MgAlNS (P4/mmm) by r²SCAN -> lowest optical phonon at the zone centre (negative if imaginary) -302.9 cm⁻¹
BaZrWO6 (P-31c), at 300 K by r²SCAN -> frequency below which heat is carried (50%) 49 cm-1, frequency below which heat is carried (90%) 172 cm-1
C18H10Cl8CuF4N2S2 (P-1) by r2SCAN+rVV10 -> field gradient Vzz (N) -5.26 ×10²¹ V/m², field gradient's asymmetry (N) 0.17, quadrupole coupling size (N) 2.60 MHz, highest NQR line (N) 2.06 MHz, field gradient Vzz (Cu) -4.20 ×10²¹ V/m², field gradient's asymmetry (Cu) 0.23
TaNb6Mo5 (Cmmm) by r²SCAN -> states at the Fermi level per eV per atom of its element (Ta 5d) 0.82, states at the Fermi level per eV per atom of its element (Nb 4d) 0.48, states at the Fermi level per eV per atom of its element (Mo 4d) 0.54
H-type La2Si2O7 (P-1), +1.6% uniaxial strain along [010] by r²SCAN (remark: without LO-TO splitting) -> highest zone-center phonon frequency 1027 cm⁻¹
Heusler compound Ru2CrSi by r²SCAN -> elastic constant (C11) 483 GPa, elastic constant (C12) 167 GPa, elastic constant (C44) 172 GPa
La3Rh4Ga2Si2 (Immm) by r²SCAN -> shear modulus 39.5 GPa, Young's modulus 106 GPa, Poisson ratio 0.34, density 7.68 g/cm³, hydrostatic bulk modulus 112 GPa
hafnium disilicide (P6222) by MACE-MPA-0 (machine-learned potential) -> volume 16.0 Å³ per atom [experimental value: HfSi2 (Cmcm): volume 16.23 Å³/atom (diffraction)]
Ca2InIrO6 (P21/c) by r²SCAN -> sizes of spin moments (with spin-orbit coupling, Ir) 0.71 μB
TlCr2V3S8 (Cm) by r²SCAN -> mean Bader charge (Tl) 0.71 e, mean Bader charge (Cr) 1.38 e, mean Bader charge (V) 1.51 e, mean Bader charge (S) -1.00 e
WNi7 (P-6m2), -3% uniaxial strain along [1-100] by EAM (force field) -> energy relative to the unstrained cell 3.373 meV/atom, uniaxial stress, positive in tension -3.940 GPa
Ba3Ca2Si2N6 (C2/c), electrons by r2SCAN+SOC -> Seebeck coefficient at 900 K (doping 1e+18 per cm³) -578 μV/K, Seebeck coefficient at 900 K (doping 1e+19 per cm³) -380 μV/K, Seebeck coefficient at 900 K (doping 1e+20 per cm³) -193 μV/K
SrAs2P (C2/m) by r²SCAN -> elastic constant (C11) 87.8 GPa, elastic constant (C12) 33.2 GPa, elastic constant (C13) 32.8 GPa, elastic constant (C22) 103 GPa, elastic constant (C23) 10.7 GPa, elastic constant (C33) 74.0 GPa
Sr2NiRhZn6 (Fm-3m) by r²SCAN -> colour CIELAB (L*) 67, colour CIELAB (a*) 5, colour CIELAB (b*) -11, colour CIELAB (C*) 12
Fe3Co2Pt (P-3m1) by r²SCAN -> net magnetic moment 2.27 μB per atom
ordered Cd0.5Zn0.5Se (P-4m2), point defect Se_Zn by r2SCAN+rVV10 with HSE06 band edges (remark: further charges may be stable) -> emission width at 300 K (electron capture at charge +1) 0.39 eV